Simulation summary

Sn3Si5 [I-42m]; r2SCAN; lattice constant a: 5.868 Å; lattice constant c: 11.72 Å; density: 4.087 g/cm³; mean distance to the nearest neighbour: 2.461 Å
AgTe [Pnma]; BEEF-vdW; lattice constant a: 20.576 Å; lattice constant b: 9.040 Å; lattice constant c: 4.895 Å [expt.: a = 20.1, b = 8.882, c = 4.614 Å (diffraction, on the paper's own axes)]